Simulation summary

At the r²SCANh level, Ba2Cu3AgO4 in C2/m, No. 12 shows a calculated direct gap Eg,dir of 2.642 eV.

According to r²SCAN+SOC, valence-band holes in molybdenum disulphide (MoS2) in P63/mmc, No. 194 has a thermoelectric power at room temperature and a carrier density of 1e+18 cm⁻³ of 493 uV/K, a thermoelectric power at room temperature and a carrier density of 1e+19 cm⁻³ of 296 uV/K and a thermoelectric power at room temperature and a carrier density of 1e+21 cm⁻³ of 33 uV/K.

According to r²SCAN+rVV10, CuInTiTe3 in Cmcm, No. 63 has a bulk modulus B0 of 38 GPa.

At the r2SCAN meta-GGA level, Mg4Nb2O9 in P-3c1, No. 165 shows a position of the hole polaron level relative to the valence band edge of 2.19 eV, a stabilisation energy of the self-trapped hole relative to the delocalised hole of 0.83 eV and a STH level depth on oxygen of 2.19 eV.

According to DFT (PBEsol), CdAt3 in C2 has a calculated energy gap of 1.31 eV.

At the r2SCAN meta-GGA level, InGa4P4Sb in Imm2, No. 44 ((001) biaxial strain, ε = -2%) shows an energy relative to the unstrained structure of 7.341 meV atom⁻¹ and an average in-plane normal stress (+ tensile, − compressive) of -2.625 GPa.

According to PBEsol+DMFT, a (110) slab of TiCo2Si (ca. 8 Å thick, outermost cobalt exchanged for iron) has a highest long-lived on-site d-electron moment in the paramagnetic (PM) phase of 0.309 Bohr magnetons, a maximum equal-time d-shell moment of 1.746 Bohr magnetons and a ratio of the quasiparticle effective mass to the band mass of 1.421.

In experiments on CdS (F-43m), the formation enthalpy is -147.6 kJ/mol, or -0.7651 eV/atom (powder, 298 K, oxide melt drop solution calorimetry). At the r2SCAN meta-GGA level, zinc-blende CdS in F-43m shows a ΔHf of -0.81 eV per atom.

According to HSE06 hybrid DFT, Zn5In2Te6Se2 in Cm has a mean atomic volume of 29.9 Å^3/atom.

According to PBEsol+DMFT at 600 K with a fixed double counting, paramagnetic, TiRe3 in Immm, No. 71 has a gap in the paramagnetic DMFT spectral function of 0.0 eV, a DFT+DMFT mass enhancement factor of 1.02, a Sommerfeld coefficient γ per formula unit from DMFT of 6.6 mJ/(mol K²), an instantaneous on-site magnetic moment m_inst (DMFT) of 1.561 Bohr magnetons and a long-time local moment from DMFT of 0.01 Bohr magnetons.

At the r2SCAN meta-GGA level, Ca3Zn4Sn4 in Immm shows an abs. cross section per particle volume (small sphere in water, 400–700 nm) of 10 μm²/μm³ and an abs. cross section per particle volume (small sphere in water, 700–1350 nm) of 3.4 μm²/μm³.

At the r²SCAN+U level, Sr2LaMoO6 in P21/c, No. 14 shows a mean-field critical temperature of 18 K, a Weiss constant θ of -16 K, a bandwidth of the spin-wave dispersion of 11 meV, a highest magnon speed of 6.6 km s⁻¹ and a slowest magnon speed of 0.58 km s⁻¹.

At the r2SCAN meta-GGA level, rhabdophane-type neodymium orthophosphate shows a per-axis rms displacement of Nd atoms from equilibrium at 0 K of 0.032 Å, a per-axis rms displacement of P atoms from equilibrium at 0 K of 0.041 Å and a per-axis rms displacement of O atoms from equilibrium at 0 K of 0.059 Å.

According to r²SCAN+rVV10, Cmcm DyCl3(001) on Cmcm Al2TiO5(023) has an interface separation energy of 0.284 J m-2, a d_min (film–substrate) of 2.48 Å and an interface dipole potential step ΔV of 0.780 eV.

According to r2SCAN meta-GGA, a complex of Si replacing Ga and F replacing O in β-gallium(III) oxide (remark: F_O–Si_Ga(0) has rearranged away from the named sites; at or just beyond a band edge in HSE06) has a (2+/0) charge transition level above the VBM of 3.45 eV.

According to r²SCAN+rVV10, Ba4IrBr4 in C2/m, No. 12 has a visible light transmittance of a 10 nm film of 74 %, a width of the hyperbolic region of 0.70 eV and an average interband contribution to Im(ε) in the 800–2500 nm range of 1.8.